First-principles data

crystal & symmetry & observed & functional & remark & net spin moment [μ_B/atom] \\
\hline
orthorhombic Rh$_{3}$Ge$_{2}$ & Pnma, orthorhombic & - & DFT-r2SCAN & - & 0.0 \\
monoclinic CaRuSb$_{2}$Te$_{6}$ & P2/m, monoclinic & - & DFT-r2SCAN & - & 0.0 \\
K2Mn7Fe4O20(OH)2 & P-1 & - & r²SCAN+U & the magnetic order is undecided & 0.0 \\
α-GaAsO$_{4}$ & P3$_{1}$21, trigonal & - & DFT-HSE06 & - & 0.0 \\
trigonal LiBa$_{2}$CoH$_{6}$ & P$\bar{3}$m1, trigonal & - & DFT-r2SCAN & - & 0.0 \\
AgIrCl2F4 & C2/m & - & DFT-r2SCAN & - & 0.2 \\
rhombohedral Cu$_{2}$Ti$_{3}$Sb(PO$_{4}$)$_{6}$ & R3, rhombohedral & - & r²SCAN+U & - & 0.0 \\
monoclinic Cs$_{2}$Ac$_{2}$NpS$_{6}$ & C2/m, monoclinic & - & r²SCAN+rVV10 & - & 0.3 \\
monoclinic Rb$_{3}$LiCu$_{2}$Br$_{8}$ & C2/m, monoclinic & - & r²SCAN+U+rVV10 & - & 0.0 \\
orthorhombic VNi$_{3}$ & Pmmn, orthorhombic & - & DFT-r2SCAN & - & 0.0 \\
monoclinic Cs$_{4}$ZnSnBi$_{2}$Te$_{2}$ & C2/m, monoclinic & - & DFT-HSE06 & - & 0.0 \\
triclinic YCr$_{3}$O$_{9}$ & P1, triclinic & - & r²SCAN+U & - & 0.0 \\
tetragonal LaCoPO & P4/nmm, tetragonal & saturation moment per atom 0.075 μB (1111-type tetragonal, powder, 5 K, SQUID dc magnetization) & DFT-r2SCAN & - & 0.1 \\
La2SnSe & R-3m & - & r²SCAN+rVV10 & - & 0.0 \\
tetragonal TaCo$_{4}$Al$_{3}$ & I4/mmm, tetragonal & - & DFT-r2SCAN & - & 0.3 \\
GdAl2 & Fd-3m & saturation moment per atom 2.277 μB (pendulum magnetometer) & HSE06+D3 & - & 2.5 \\